Cr3W4V (P4/mmm)
functional: r²SCAN
calculated VBM–CBM gap: 0.0 eV

C7H7N3OS (P-1)
functional: HSE06
calculated VBM–CBM gap: 3.7 eV

AlNb2N (P6_3/mmc)
functional: PBEsol+D3(BJ)-ATM
calculated VBM–CBM gap: 0.0 eV

ReBa3O5Cl2 (Cmcm)
functional: HSE06
calculated VBM–CBM gap: 2.6 eV

Mo2WTe2Se4 (P3m1)
functional: HSE06
calculated VBM–CBM gap: 0.9 eV

moly disilicide (MoSi2) (Cccm)
functional: HSE06
calculated VBM–CBM gap: 0.1 eV

C15H16INO (P-1)
functional: HSE06
calculated VBM–CBM gap: 2.4 eV

Nb9Ta (P4/mmm)
functional: HSE06
calculated VBM–CBM gap: 0.0 eV

AgRbS3, (001) slab, slab thickness of about 10 Å, surface indexed in the ordered cell
functional: sX-LDA
calculated VBM–CBM gap: 2.0 eV

Zn3MgS4 (R3m)
functional: r²SCAN
calculated VBM–CBM gap: 2.6 eV
measured: Zn0.75Mg0.25S (alloy, P63mc): band gap = 3.95 eV (film, 300 K, optical transmission)

ScLa6Se8 (Fm-3m)
functional: r2SCAN+rVV10
calculated VBM–CBM gap: 0.0 eV

CaRu2Ge2 (I4/mmm)
functional: HSE06
calculated VBM–CBM gap: 0.0 eV

indium(II) selenide (InSe) (I4/mmm), (110) biaxial strain, ε = -1%
functional: HSE06
remark: doubtful
calculated VBM–CBM gap: 0.2 eV
measured: unstrained InSe (phase not stated): band gap = 1.2 eV (approximate)

Sc3.875As0.125C3 (I-43d), random mixed crystal
functional: HSE06
calculated VBM–CBM gap: 1.1 eV

SnIrHfLi (F-43m)
functional: HSE06
calculated VBM–CBM gap: 2.3 eV

WNbSSe3 (P3m1), (0001) biaxial strain, ε = +0.8%
functional: HSEsol
calculated VBM–CBM gap: 0.0 eV

disilver selenide (Ag2Se) (Pnma), (010) facet, 9.6 Å thick film
functional: HSE06
calculated VBM–CBM gap: 1.6 eV
measured: bulk Ag2Se (phase not stated): band gap = 0.15 eV (298 K, direct)

VAgP2Se6 (P1)
functional: HSE06
calculated VBM–CBM gap: 1.5 eV

ZnAl2B6 (P63/mmc)
functional: HSE06
calculated VBM–CBM gap: 0.0 eV

lithium gadolinium tetraphosphate (LiGdP4O12) (C2/c)
functional: r²SCAN
calculated VBM–CBM gap: 5.3 eV

TiCs4F10 (C2)
functional: HSE06
calculated VBM–CBM gap: 3.5 eV

Pd3Hf3Sb4 (I-43d)
functional: HSE06
calculated VBM–CBM gap: 1.0 eV

C7H11ClCuN2O (P-1)
functional: HSE06
calculated VBM–CBM gap: 3.9 eV

K2Hg2Te2S (C2/m)
functional: HSE06
calculated VBM–CBM gap: 1.3 eV